Simulation summary

CuVSi (#129) by DFT (LDA) -> ΔHf -0.4 eV atom⁻¹
ordered AgAlTe1.5Se0.5 (#5) by r2SCAN and r2SCAN+rVV10 (remark: signs depend on the cell's orientation) -> electronic term of the EO tensor element r43 -2.23 pm/V, electronic term of the EO tensor element r32 -2.25 pm/V, electronic term of the EO tensor element r63 -1.74 pm/V, electronic term of the EO tensor element r12 1.65 pm/V, electronic term of the EO tensor element r52 -1.74 pm/V, electronic term of the EO tensor element r61 1.61 pm/V
GeAs (germanium arsenide) (#160), T/K = 300 by r2SCAN+rVV10 -> 100 × F_cubic/F_harmonic at classical thermal displacements 15, percentage share of four-phonon interactions in the scattering of heat-conducting phonons 10, coherence contribution to lattice thermal conductivity in percent 0.00
NbS2 (Cmcm) by r2SCAN+rVV10 -> bulk modulus divided by modulus of rigidity 1.60, speed of longitudinal sound waves 4.61 km/s, shear-wave speed cs 2.69 km/s, average sound speed v_avg 2.99 km/s, θ_Debye 330 K, κ_min 0.77 W/(m·K) [lab value: NbS2 (2H, P63/mmc): Debye temperature = 259 K (calorimetric, heat capacity)]